DFT results

Task: estimate the PET-OMAD-S (machine-learned potential) result for fluorite-type strontium difluoride (+0.75% (110) biaxial strain).
Answer: Tr(κL)/3 at 300 K 6.726 W m-1 K-1 and isotopically pure lattice thermal conductivity κ_pure at 300 K, averaged over x, y and z 6.734 W m-1 K-1
Experiment gives unstrained SrF2 (cubic, Fm-3m) a thermal conductivity of 8.3 W/(m K) (single crystal, 300 K).

Task: estimate the PET-MAD-S 1.6 (machine-learned potential) result for A-lanthanum(III) oxide (-2.4% axial strain in the [0001] direction).
Answer: Tr(κL)/3 at 300 K 3.996 W m-1 K-1, lattice contribution to the thermal conductivity normal to the c axis at 300 K 4.064 W m-1 K-1, lattice thermal conductivity parallel to c (300 K) 3.859 W m-1 K-1 and isotopically pure lattice thermal conductivity κ_pure at 300 K, averaged over x, y and z 3.997 W m-1 K-1

Q: What does DFT (PBEsol) give for quartz (silicon dioxide) (space group P3_121, no. 152) (remark: doubtful)?
A: The Tr(κL)/3 at 300 K is 5.055 W m-1 K-1, the lattice contribution to the thermal conductivity normal to the c axis at 300 K is 4.017 W m-1 K-1, the lattice thermal conductivity parallel to c (300 K) is 7.131 W m-1 K-1 and the isotopically pure lattice thermal conductivity κ_pure at 300 K, averaged over x, y and z is 5.066 W m-1 K-1.
When it is measured, the thermal conductivity is 9 W/(m K) (quartz, typical rounded value), the thermal conductivity is 6 W/(m K) (low quartz, single crystal, in the basal plane, 298 K) and the thermal conductivity is 12 W/(m K) (α-quartz, along c, 273 K).

Task: estimate the PET-OMat-S (machine-learned potential) result for rock-salt calcium sulphide (space group Fm-3m, no. 225) (-1.6% (111) biaxial strain).
Answer: Tr(κL)/3 at 300 K 26.19 W m-1 K-1, lattice contribution to the thermal conductivity normal to the c axis at 300 K 26.20 W m-1 K-1, lattice thermal conductivity parallel to c (300 K) 26.16 W m-1 K-1 and isotopically pure lattice thermal conductivity κ_pure at 300 K, averaged over x, y and z 28.21 W m-1 K-1

Q: What does PET-OMat-S (machine-learned potential) give for marcasite-type iron diselenide (space group Pnnm, no. 58) (+2% axial strain in the [001] direction)?
A: The Tr(κL)/3 at 300 K is 24.41 W m-1 K-1 and the isotopically pure lattice thermal conductivity κ_pure at 300 K, averaged over x, y and z is 29.12 W m-1 K-1.
In the lab, unstrained FeSe2 (Pnnm) shows a thermal conductivity of 7.96 W/(m K) (polycrystal, 99.7% dense, 300 K, less the electrons' part, laser flash).

Q: What does PET-OMAD-S+D3(BJ) (machine-learned potential) give for rhombohedral InAlO3 (space group R3m, no. 160) (-1.5% (0001) biaxial strain)?
A: The Tr(κL)/3 at 300 K is 34.63 W m-1 K-1, the lattice contribution to the thermal conductivity normal to the c axis at 300 K is 37.69 W m-1 K-1, the lattice thermal conductivity parallel to c (300 K) is 28.50 W m-1 K-1 and the isotopically pure lattice thermal conductivity κ_pure at 300 K, averaged over x, y and z is 34.70 W m-1 K-1.

Q: What does PET-MAD-S 1.6 (machine-learned potential) give for rhombohedral BeZnS2 (space group R3m, no. 160) (+1.5% axial strain in the [0001] direction)?
A: The Tr(κL)/3 at 300 K is 27.62 W m-1 K-1, the lattice contribution to the thermal conductivity normal to the c axis at 300 K is 29.80 W m-1 K-1, the lattice thermal conductivity parallel to c (300 K) is 23.27 W m-1 K-1 and the isotopically pure lattice thermal conductivity κ_pure at 300 K, averaged over x, y and z is 29.77 W m-1 K-1.

Q: What does PET-OMat-S+D3(BJ) (machine-learned potential) give for anatase titania (space group I4_1/amd, no. 141)?
A: The Tr(κL)/3 at 300 K is 8.805 W m-1 K-1, the lattice contribution to the thermal conductivity normal to the c axis at 300 K is 10.66 W m-1 K-1, the lattice thermal conductivity parallel to c (300 K) is 5.086 W m-1 K-1 and the isotopically pure lattice thermal conductivity κ_pure at 300 K, averaged over x, y and z is 8.830 W m-1 K-1.
In experiments on TiO2 (I41/amd), the thermal conductivity is 13.9 W/(m K) (film, 345 nm, in the basal plane, 295 K, beam-offset time-domain thermoreflectance) and the thermal conductivity is 4.3 W/(m K) (film, 345 nm, along c, 295 K, time-domain thermoreflectance). In experiments on TiO2 (anatase, I41/amd), the thermal conductivity is 5.7 W/(m K) (300 nm polycrystalline sputtered film, through-thickness, electrical conductivity below 3 S/m, pulsed light heating thermoreflectance).

Task: estimate the DFT (PBEsol) result for zinc-blende AlAs (space group F-43m).
Answer: Tr(κL)/3 at 300 K 73.33 W m-1 K-1 and isotopically pure lattice thermal conductivity κ_pure at 300 K, averaged over x, y and z 73.33 W m-1 K-1
As measured, it has a thermal conductivity of 91 W/(m K) (zincblende, 298 K).

Q: What does PET-OMAD-S (machine-learned potential) give for diamond (carbon) (at p = 5 GPa)?
A: The Tr(κL)/3 at 300 K is 2092 W m-1 K-1 and the isotopically pure lattice thermal conductivity κ_pure at 300 K, averaged over x, y and z is 2773 W m-1 K-1.
When C (diamond, Fd-3m) at ambient pressure is measured, the thermal conductivity is 2000 W/(m K).

Task: estimate the DFT (PBEsol) result for table salt (NaCl).
Answer: Tr(κL)/3 at 300 K 5.218 W m-1 K-1 and isotopically pure lattice thermal conductivity κ_pure at 300 K, averaged over x, y and z 5.313 W m-1 K-1
Experiment gives it a thermal conductivity of 7 W/(m K) (rock salt, 273 K).

Task: estimate the DFT (PBEsol) result for delafossite ScCuO2 (space group R-3m, no. 166) (remark: doubtful).
Answer: Tr(κL)/3 at 300 K 15.05 W m-1 K-1, lattice thermal conductivity parallel to c (300 K) 16.25 W m-1 K-1 and isotopically pure lattice thermal conductivity κ_pure at 300 K, averaged over x, y and z 15.24 W m-1 K-1